First-principles data

Formula  Space group  Case  lab value  Functional  Calculated band gap [eV]
Ti2TaV2B6  Cmmm  -  -  r²SCAN  0.00
In3GaAl6As6Sb4  C2  +2% uniaxial strain along [100]  -  sX-LDA  0.93
AuMg2Y  Cmcm  -  -  HSE  0.00
Sn4Se3S  R-3m  -  Sn4Se3S (alloy, Pnma): band gap = 0.99 eV (77 K)  r²SCAN+rVV10  0.30